First-principles data

At the r2SCAN level, the (001) face of Co4 Ga1 Mn3 (space group I4/mmm) (terminated by 2 Co over 2 Mn and, on the other side, terminated by MnGa over 2 Co) shows an average surface formation energy of 1.98 J m⁻² and a directionally averaged mean tensile surface stress f of 2.1 N/m.
At the r2SCAN+rVV10 level, La5 Se6 (space group C2/m) shows a spectral extent of optical hyperbolicity of 0.00 eV and a mean interband ε″ (800–2500 nm) of 6.2.
According to r2SCAN+rVV10, corrected for spin-orbit coupling, B2 HfRu (space group Pm-3m) has an enthalpy of formation of -0.88 eV per atom. Experimentally, HfRu (Pm-3m) has a formation enthalpy of -183.6 kJ/mol (calorimetry).
At the r2SCAN level, Pd2 Sn4 Y1 (space group Pnma) shows a (ρλ)_max (worst transport axis) of 39.9 ×10⁻¹⁶ Ω m².
At the DD-RSH-CAM level, Sn_Bi in Bi1 O3 Y1 (space group Pnma) shows a (+/−) charge transition level above the VBM of 2.46 eV and a (+/−) charge transition level below the CBM of 2.07 eV.
According to r2SCAN with HSE06 band edges, the C49-TiSi2/AlGaAs2(001) interface (remark: this method failed a lab check: a barrier's change between two contacts on one III–V crystal; this method failed a lab check: a barrier's change between two nitrides or other such compounds on Si or Ge) has an electron Schottky barrier of 1.09 eV and a hole Schottky barrier of 0.651 eV.
According to r2SCAN+rVV10 shifted to the HSE06 gap, C7H8O3 (space group P-1) has a direct optical absorption onset E_onset at 1 μm⁻¹ of 4.18 eV, a computed absorption edge offset above Eg of 0.02 eV, a direct optical absorption onset E_onset at 10 μm⁻¹ of 4.20 eV, a direct-transition absorption coefficient α(589 nm) of 0.00 per μm and a theoretical maximum power conversion efficiency of a 0.5 μm thick solar cell from direct absorption of 0.0 %.
At the r2SCAN level, B4 Be1 Nb2 V6 (space group I4/mcm) shows a volume per atom of 11.1 Å³/atom.
According to HSE06, Rb3Y3PtO8 (space group R-3m) has a computed energy gap of 3.35 eV.
At the r2SCAN level, Au2 Ga3 Mg3 Pt1 (space group P-62m) shows a (ρλ)_max (worst transport axis) of 14.3 ×10⁻¹⁶ Ω m².
At the r2SCAN level, Ag1 In5 Ti6 (space group Cmmm) shows a net spin moment of 0.00 μB per atom.
At the r2SCAN level, Cu1 In2 S4 (space group Fd-3m) shows a N_3d(EF) of Cu in states/(eV·Cu atom) of 1.15, a N_5s(EF) of In in states/(eV·In atom) of 0.003, a N_5p(EF) of In in states/(eV·In atom) of 0.026 and a N_3p(EF) of S in states/(eV·S atom) of 0.77.